Computed values

SiO2 (space group P-4m2) was studied in DFT-PBE, where its volume equals 20.9 Å³ per atom. When SiO2 (P3221) is measured, the volume is 12.57 Å³/atom (diffraction).
fluorite-type In2Au (uniaxially strained by +1% along [001]) was studied in DFT-PBEsol, where its volume equals 23.4 Å³ per atom. Experiment gives unstrained In2Au (Fm-3m) a volume of 22.91 Å³/atom (diffraction).
Ti3TaS2 (space group P4mm) was studied in r²SCAN+rVV10, where its volume equals 16.3 Å³ per atom.
W2CSi (space group #187) was studied in DFT-PBEsol, where its volume equals 12.4 Å³ per atom.
AlB2-type ZrB2 was studied in DFT-r2SCAN, where its volume equals 10.3 Å³ per atom. Experiment gives it a volume of 10.18 Å³/atom (diffraction).
IrSeI (space group #156) was studied in optB86b-vdW, where its volume equals 24.1 Å³ per atom.
Within r²SCAN+rVV10, GeS4 (space group #141) is found to have a volume of 26.7 Å³ per atom.
Within DFT-r2SCAN, CrLaLi3N3 (space group #148) is found to have a volume of 11.2 Å³ per atom.
zincblende ZnS (space group #216) ((001) in-plane biaxial strain of -1.2%) was studied in SevenNet-0 (machine-learned potential), where its volume equals 20.0 Å³ per atom. Experiment gives unstrained ZnS (F-43m) a volume of 20.51 Å³/atom (diffraction).
Within MEAM (force field), 3C-SiC (space group F-43m) (+3% biaxial strain in the (110) plane) is found to have a volume of 10.8 Å³ per atom. When unstrained SiC (F-43m) is measured, the volume is 10.35 Å³/atom (diffraction).
Within DFT-r2SCAN, HfPbO4 (space group #65) is found to have a volume of 13.3 Å³ per atom.
NH3 phase I (space group P213) was studied in DFT-r2SCAN, where its volume equals 7.8 Å³ per atom.
Zr2MgBaS6 (space group #162) was studied in r²SCAN+rVV10, where its volume equals 26.5 Å³ per atom.
Within Stillinger-Weber (force field), zinc-blende ZnSe (space group F-43m) is found to have a volume of 22.8 Å³ per atom. Experiment gives ZnSe (F-43m) a volume of 22.76 Å³/atom (diffraction).
K6Ni2O7 (space group P-1) was studied in DFT-r2SCAN, where its volume equals 17.5 Å³ per atom.
Within DFT-r2SCAN, MgGeF6 (space group #225) is found to have a volume of 13.4 Å³ per atom.
Within r²SCAN+rVV10, CsSb2ClF6 (space group #8) is found to have a volume of 19.4 Å³ per atom.
double perovskite MnNiLa2O6 (space group #14) was studied in DFT-PBE, where its volume equals 11.8 Å³ per atom.
NaMnCrI6 (space group R3) was studied in DFT-r2SCAN, where its volume equals 34.2 Å³ per atom.
Within r²SCAN+rVV10, AlB2P3O12 (space group #9) is found to have a volume of 14.2 Å³ per atom.
Within DFT-r2SCAN, Li3B2O4F (space group #4) is found to have a volume of 9.4 Å³ per atom.
Ga4P3SCl (space group #29) was studied in r²SCAN+D4, where its volume equals 21.6 Å³ per atom.
Within DFT-r2SCAN, Mo3Pu2Si4 (space group #14) is found to have a volume of 16.9 Å³ per atom.
Within PET-OMat-S (machine-learned potential), double perovskite WMgBa2O6 (space group #225) (at a pressure of 10 GPa) is found to have a volume of 13.0 Å³ per atom. When WMgBa2O6 (Fm-3m) at ambient pressure is measured, the volume is 13.32 Å³/atom (diffraction).